When Cr3Si in Pm-3n is calculated with HSE06+D3 (remark: in the listed cell's axes, as a mean over any domains of the calculated R-3c structure), the elastic stiffness coefficient c11 is 206 GPa, the elastic stiffness coefficient c12 is 61.7 GPa, the elastic stiffness coefficient c13 is 61.7 GPa, the elastic stiffness coefficient c33 is 206 GPa, the elastic stiffness coefficient c44 is 94.8 GPa and the elastic stiffness coefficient c66 is 94.8 GPa. In experiments on it, the C11 is 415.5 GPa (single crystal, ultrasonic wave speeds), the C12 is 98.7 GPa and the C44 is 128.7 GPa (single crystal, ultrasonic wave speeds).
When tetragonal Al5Mn3 in P4/mmm is calculated with PET-OMat-S (machine-learned potential), the elastic stiffness coefficient c11 is 104.0 GPa, the elastic stiffness coefficient c12 is 156.4 GPa, the elastic stiffness coefficient c13 is 102.0 GPa, the elastic stiffness coefficient c33 is 135.5 GPa and the elastic stiffness coefficient c44 is 117.7 GPa.
When hexagonal AuCl2K in P6_3/mmc is calculated with PET-MAD-S 1.6 (machine-learned potential), the elastic stiffness coefficient c11 is 14.33 GPa, the elastic stiffness coefficient c12 is 9.22 GPa, the elastic stiffness coefficient c13 is 14.01 GPa, the elastic stiffness coefficient c33 is 36.17 GPa and the elastic stiffness coefficient c44 is -1.07 GPa.
When In in I4/mmm is calculated with r2SCAN+D4 (remark: in the listed cell's axes, as a mean over any domains of the calculated Fm-3m structure; from a calculation that gave no moduli), the elastic stiffness coefficient c11 is 49.9 GPa, the elastic stiffness coefficient c12 is 39.0 GPa, the elastic stiffness coefficient c13 is 45.5 GPa, the elastic stiffness coefficient c33 is 43.4 GPa, the elastic stiffness coefficient c44 is 5.5 GPa and the elastic stiffness coefficient c66 is -1.05 GPa. As measured, it has a C11 of 44.5 GPa (single crystal, 293 K), a C12 of 40.06 GPa (bct, single crystal, 300 K), a C13 of 40.5 GPa (single crystal, 293 K), a C33 of 44.3 GPa (tetragonal, single crystal, 300 K, adiabatic), a C44 of 6.53 GPa (bct, single crystal, 300 K) and a C66 of 12.2 GPa (single crystal, 293 K).